[r2SCAN meta-GGA] tetragonal LuCu2Ge2 in I4/mmm: average volume per atom = 16.2 A^3/atom
[r2SCAN+rVV10] In3AlSe5S in P31: average volume per atom = 27.3 A^3/atom
[r2SCAN+rVV10] Li2SrSnTe4 in I-42m: average volume per atom = 31.6 A^3/atom
[DFT (PBE)] hcp Hf in P63/mmc: average volume per atom = 22.4 A^3/atom; vs experiment: volume = 22.38 Å³/atom (diffraction)
[r2SCAN meta-GGA] NaCl-type KBr: average volume per atom = 36.1 A^3/atom; vs experiment: volume = 35.69 Å³/atom (diffraction)
[r2SCAN meta-GGA] tetragonal LaAg2In2 in I4/mmm: average volume per atom = 24.4 A^3/atom
[r2SCAN meta-GGA] Nb2InC MAX phase: average volume per atom = 15.8 A^3/atom
[PBE+D3(BJ)] trigonal Te in P3121: average volume per atom = 32.8 A^3/atom; vs experiment: volume = 33.99 Å³/atom (diffraction)
[r2SCAN meta-GGA] trigonal TaVC2 in P-3m1: average volume per atom = 10.6 A^3/atom
[r2SCANh] monoclinic RbK5Na4Lu14O26 in Pm: average volume per atom = 14.3 A^3/atom
[r2SCAN meta-GGA] L10 TiAl, under 6 GPa: average volume per atom = 15.3 A^3/atom
[PBEsol+D3(BJ)] hexagonal Na3P in P63/mmc, ε_biax = +1% in the (0001) plane: average volume per atom = 21.9 A^3/atom; vs experiment: unstrained Na3P (P63/mmc): volume = 23.32 Å³/atom (165 K, diffraction)
[r2SCAN+rVV10] tetragonal Li4SrBi2Te in P4/mmm: average volume per atom = 25.5 A^3/atom
[r2SCAN meta-GGA] tetragonal RbCuMgS2 in I-4m2: average volume per atom = 22.2 A^3/atom
[r2SCAN meta-GGA] NaLi5As2 in P4/mmm: average volume per atom = 15.3 A^3/atom
[WC] rhombohedral ordered Sc0.5In0.5N in R-3m: average volume per atom = 12.0 A^3/atom
[r2SCAN+U] rhombohedral Fe3MoO6 in R3: average volume per atom = 10.6 A^3/atom
[DFT (PBE)] hexagonal Ce2Co3Si in P63/mmc: average volume per atom = 15.4 A^3/atom
[DFT (PBEsol)] KCo2As2 in I4/mmm: average volume per atom = 18.6 A^3/atom
[r2SCAN+U] BaMoO3 in P21/m: average volume per atom = 14.1 A^3/atom
[DFT (PBEsol)] tetragonal HfSnS4 in I-4 (remark: doubtful): average volume per atom = 27.7 A^3/atom
[rev-vdW-DF2] hexagonal KSnAs in P63mc: average volume per atom = 32.4 A^3/atom; vs experiment: volume = 31.21 Å³/atom (diffraction)
[MACE-MPA-0 (machine-learned potential)] CoGe in Pm-3m: average volume per atom = 11.9 A^3/atom
[GFN1-xTB (tight binding)] hexagonal BN in P63/mmc: average volume per atom = 5.6 A^3/atom; vs experiment: BN (F-43m): volume = 5.91 Å³/atom (diffraction)